[r2SCAN+U] KMg2MoF8 (space group C2/m, #12): magnetic moment per atom = 0.25 μB per atom
[HSE06] YMnInS3 (space group Cmcm, #63): calculated direct band gap = 2.52 eV
[r2SCAN] Nd2HgO4 (space group C2/m), (001) surface, ending in O over Hg: γ_surf = 0.59 J/m²
[r2SCAN+U] BaCaFe4O8 (space group P-31m): mean on-site force constant Φii of Ba = 64 N/m, mean on-site force constant Φii of Ca = 130 N/m, mean on-site force constant Φii of Fe = 350 N/m, mean on-site force constant Φii of O = 201 N/m
[HSE06] BaInI3 (space group Pnma): calculated direct band gap = 3.02 eV
[r2SCAN] MnIr4 (space group I4/m), (110) surface, ending in Mn over Ir and, on the other side, ending in Ir over Ir and Ir: averaged surface energy E_surf = 2.94 J/m², directionally averaged mean tensile surface stress f = 2.3 N/m
[r2SCAN] Pt3Cu3In2 (space group Pmmm, #47) (remark: metallic, and in good metals electrons carry most of the heat): B/G = 2.81, compressional wave velocity = 4.29 km s⁻¹, transverse sound velocity = 2.11 km s⁻¹, mean sound velocity vm = 2.37 km s⁻¹, ΘD = 285 K, κ_min = 0.78 W/(m·K)
[r2SCAN] HfMo2Mn9 (space group Cm): cell volume per atom = 14.0 Å3/atom
[r2SCAN] YPd3/ZnS(110): interfacial energy = 0.07 J/m²
[r2SCAN] Mg7ZnIn12 (space group P-1, #2): plasma energy = 6.19 eV, rms Fermi velocity ⟨v_F²⟩^(1/2) = 9.52 ×10⁵ m/s, λ × ρ0 = 13.0 ×10⁻¹⁶ Ω m², lowest free-carrier plasma energy = 6.02 eV, largest intraband plasma frequency = 6.48 eV, figure of merit ρλ along the optimal transport axis = 11.9 ×10⁻¹⁶ Ω m²
[r2SCAN] Li3InO3 (space group P-31c, #163): cell volume per atom = 10.0 Å3/atom; vs experimental value: Li3InO3 (P-3c1): volume 9.91 Å³/atom (diffraction)
[PBEsol] Sr2CaSe3 (space group P-3m1, #164): E_f = -2.05 eV per atom